* tetragonal Ta2Co (space group No. 140), -2% biaxial strain in the (110) plane: PET-OMAD-S (machine-learned potential) (remark: without LO-TO splitting) highest zone-center phonon 316 cm⁻¹
* CuZn2Al (space group Pmm2): HSE06 (remark: without LO-TO splitting) highest zone-center phonon 271 cm⁻¹
* Ca4CuZn (space group P4/mmm): PET-OMat-S (machine-learned potential) (remark: without LO-TO splitting) highest zone-center phonon 175 cm⁻¹
* rhombohedral ordered Cd0.8Hg0.2S0.6Te0.4 (space group No. 160): SevenNet-0+D3(BJ) (machine-learned potential) (remark: without LO-TO splitting) highest zone-center phonon 276 cm⁻¹
* tetragonal Hf4CoP (space group No. 124): r2SCAN (remark: without LO-TO splitting) highest zone-center phonon 305 cm⁻¹
* triclinic CsVOBrCl3 (space group No. 1): PET-OMAD-S (machine-learned potential) (remark: without LO-TO splitting) highest zone-center phonon 1033 cm⁻¹
* hexagonal CrP3O9 (space group No. 188): r²SCAN+U (remark: has imaginary modes; without LO-TO splitting) highest zone-center phonon 1362 cm⁻¹
* BaVSi2O7 (space group Cmcm): r²SCAN+U (remark: without LO-TO splitting) highest zone-center phonon 1224 cm⁻¹
* tetragonal Zn2SnSe4 (space group No. 82): MACE-MPA-0 (machine-learned potential) (remark: without LO-TO splitting) highest zone-center phonon 212 cm⁻¹
* CsCl-type CoSi (space group Pm-3m), -0.75% biaxial strain in the (001) plane: PET-OMat-S (machine-learned potential) (remark: without LO-TO splitting) highest zone-center phonon 271 cm⁻¹; vs experiment: unstrained CoSi (P213): highest zone-centre phonon = 420 cm⁻¹ (single crystal, infrared reflectivity)
* SnGe4SSe4 (space group R3m): PBEsol (remark: doubtful: it relaxed to a cell whose proportions differ from the given one's by over 8%; without LO-TO splitting) highest zone-center phonon 231 cm⁻¹
* PtAuAg2 (space group P4mm): EAM (force field) (remark: without LO-TO splitting) highest zone-center phonon 165 cm⁻¹
* triclinic SrZn(OH)4·H2O (space group No. 2): r2SCAN (remark: without LO-TO splitting) highest zone-center phonon 3798 cm⁻¹
* monoclinic ordered Ba0.5Ca2.5As2 (space group No. 12): r²SCAN+rVV10 (remark: has imaginary modes; without LO-TO splitting) highest zone-center phonon 254 cm⁻¹
* BaPdTeO6 (space group P312): r2SCAN (remark: without LO-TO splitting) highest zone-center phonon 669 cm⁻¹
* tetragonal ordered AlP0.25As0.5Sb0.25 (space group No. 82): PBEsol (remark: without LO-TO splitting) highest zone-center phonon 390 cm⁻¹
* orthorhombic GaNbO4 (space group No. 30): r2SCAN (remark: without LO-TO splitting) highest zone-center phonon 854 cm⁻¹
* trigonal RbK2GdV2O8 (space group No. 164): r2SCAN (remark: has imaginary modes; without LO-TO splitting) highest zone-center phonon 957 cm⁻¹
* orthorhombic W3CAs (space group No. 63): PET-OMAD-S (machine-learned potential) (remark: without LO-TO splitting) highest zone-center phonon 856 cm⁻¹
* CaZn3Se3Te (space group R3m): PET-OMat-S (machine-learned potential) (remark: without LO-TO splitting) highest zone-center phonon 248 cm⁻¹
* CaB2S4 (space group Cccm): r2SCAN (remark: without LO-TO splitting) highest zone-center phonon 800 cm⁻¹
* SnTeS4 (space group P2/m): r²SCAN+rVV10 (remark: has imaginary modes; without LO-TO splitting) highest zone-center phonon 329 cm⁻¹
* monoclinic PbS (space group No. 11), at 6 GPa: LDA (remark: without LO-TO splitting) highest zone-center phonon 278 cm⁻¹; vs experiment: PbS (Fm-3m) at ambient pressure: highest zone-centre phonon = 65.04 cm⁻¹ (300 K, zone-centre TO phonon)
* BaSrMgAs2 (space group Cmc21), at 1.5 GPa: PBEsol (remark: without LO-TO splitting) highest zone-center phonon 282 cm⁻¹
* Mn5FeCo4 (space group P4/mmm): SevenNet-l3i5 (machine-learned potential) (remark: without LO-TO splitting) highest zone-center phonon 285 cm⁻¹
* 3R-NbSe2, +1% biaxial strain in the (0001) plane, other dimensions held: GFN1-xTB (tight binding) (remark: doubtful: it relaxed to a cell whose proportions differ from the given one's by over 8%; without LO-TO splitting) highest zone-center phonon 257 cm⁻¹
* Ga3BP4 (space group Amm2): MACE-MPA-0 (machine-learned potential) (remark: without LO-TO splitting) highest zone-center phonon 493 cm⁻¹
* Hf(CN2)2 (space group Pbcn): r2SCAN (remark: without LO-TO splitting) highest zone-center phonon 2312 cm⁻¹
* rhombohedral B5PAs3Sb (space group No. 160): PET-OMat-S (machine-learned potential) (remark: without LO-TO splitting) highest zone-center phonon 750 cm⁻¹
* NbCu2 (space group P6/mmm), at 12 GPa: PET-OMAD-S (machine-learned potential) (remark: without LO-TO splitting) highest zone-center phonon 284 cm⁻¹
* cubic ZrIrCo4 (space group No. 216): r2SCAN (remark: without LO-TO splitting) highest zone-center phonon 291 cm⁻¹
* rhombohedral Ga3B2As5 (space group No. 160): r2SCAN (remark: without LO-TO splitting) highest zone-center phonon 660 cm⁻¹